Computed values

r²SCAN gives La6PdAl2 (P-62m) a shear modulus of 17.6 GPa, a Young's modulus of 45.2 GPa, a Poisson ratio of 0.28, a density of 6.01 g/cm³, a hydrostatic bulk modulus of 33.9 GPa and a universal anisotropy index of 0.36.

r²SCAN predicts that CsMgNbO4 (F-43m) has a shear modulus of 16 GPa and a Young's modulus of 45 GPa.

r²SCAN gives NaGdMgWO6 (P21) a shear modulus of 75.8 GPa, a Young's modulus of 193 GPa, a Poisson ratio of 0.27, a density of 6.95 g/cm³, a hydrostatic bulk modulus of 139 GPa and a universal anisotropy index of 0.02.

r2SCAN+rVV10 predicts that intermetallic Ni2Cu3Cd4Zn3 (Amm2) has a shear modulus of 50 GPa and a Young's modulus of 133 GPa.

r²SCAN predicts that intermetallic Pd2AgAl (P4/mmm) has a shear modulus of 52.0 GPa, a Young's modulus of 139 GPa, a Poisson ratio of 0.34, a density of 9.59 g/cm³, a hydrostatic bulk modulus of 147 GPa and a universal anisotropy index of 0.70.

r2SCAN+rVV10 predicts that Sr3Sn2Se5 (C2) has a shear modulus of 25 GPa and a Young's modulus of 62 GPa.

Experiment gives Bi2TeI (R-3m) a bulk modulus of 37 GPa (powder, synchrotron XRD in a diamond anvil cell). r2SCAN+rVV10 gives Bi2TeI (R-3m) a shear modulus of 11.7 GPa, a Young's modulus of 30.0 GPa, a Poisson ratio of 0.28, a density of 7.32 g/cm³, a hydrostatic bulk modulus of 20.0 GPa and a universal anisotropy index of 2.1.

r²SCAN gives intermetallic Sc4Rh2CuZn (R-3m) a shear modulus of 41.0 GPa, a Young's modulus of 110 GPa, a Poisson ratio of 0.34, a density of 6.23 g/cm³, a hydrostatic bulk modulus of 116 GPa and a universal anisotropy index of 0.13.

r²SCAN predicts that K3LiSiO4 (P21/c) has a shear modulus of 19.8 GPa, a Young's modulus of 51.1 GPa, a Poisson ratio of 0.29, a density of 2.63 g/cm³, a hydrostatic bulk modulus of 39.8 GPa and a universal anisotropy index of 1.4.

r²SCAN predicts that Cd3Ga2As2Se2S (Pmn21) has a shear modulus of 25 GPa and a Young's modulus of 65 GPa.

r²SCAN predicts that intermetallic Lu2Pd2Pb (P4/mbm) has a shear modulus of 30.9 GPa, a Young's modulus of 83.8 GPa, a Poisson ratio of 0.36, a density of 12 g/cm³, a hydrostatic bulk modulus of 96.4 GPa and a universal anisotropy index of 0.27.

r2SCAN+rVV10 predicts that (NF4)(BF4) (Pbcm) has a shear modulus of 9.0 GPa, a Young's modulus of 23.5 GPa, a Poisson ratio of 0.30, a density of 2.53 g/cm³, a hydrostatic bulk modulus of 18.5 GPa and a universal anisotropy index of 2.3.

r²SCAN predicts that Gd3YO6 (R-3) has a shear modulus of 59 GPa and a Young's modulus of 155 GPa.

r²SCAN predicts that DyRhGe (Pnma) has a shear modulus of 59.2 GPa, a Young's modulus of 154 GPa, a Poisson ratio of 0.30, a density of 10.1 g/cm³, a hydrostatic bulk modulus of 129 GPa and a universal anisotropy index of 0.39.

r2SCAN+U+rVV10 gives MoOF3 (Cm) a shear modulus of 43.2 GPa, a Young's modulus of 103 GPa, a Poisson ratio of 0.20, a density of 4.52 g/cm³, a hydrostatic bulk modulus of 40.0 GPa and a universal anisotropy index of 3.4.

r²SCAN predicts that the titanium tungsten carbide Ti5WC6 (C2/m) has a shear modulus of 215 GPa, a Young's modulus of 515 GPa, a Poisson ratio of 0.20, a density of 6.77 g/cm³, a hydrostatic bulk modulus of 286 GPa and a universal anisotropy index of 0.02.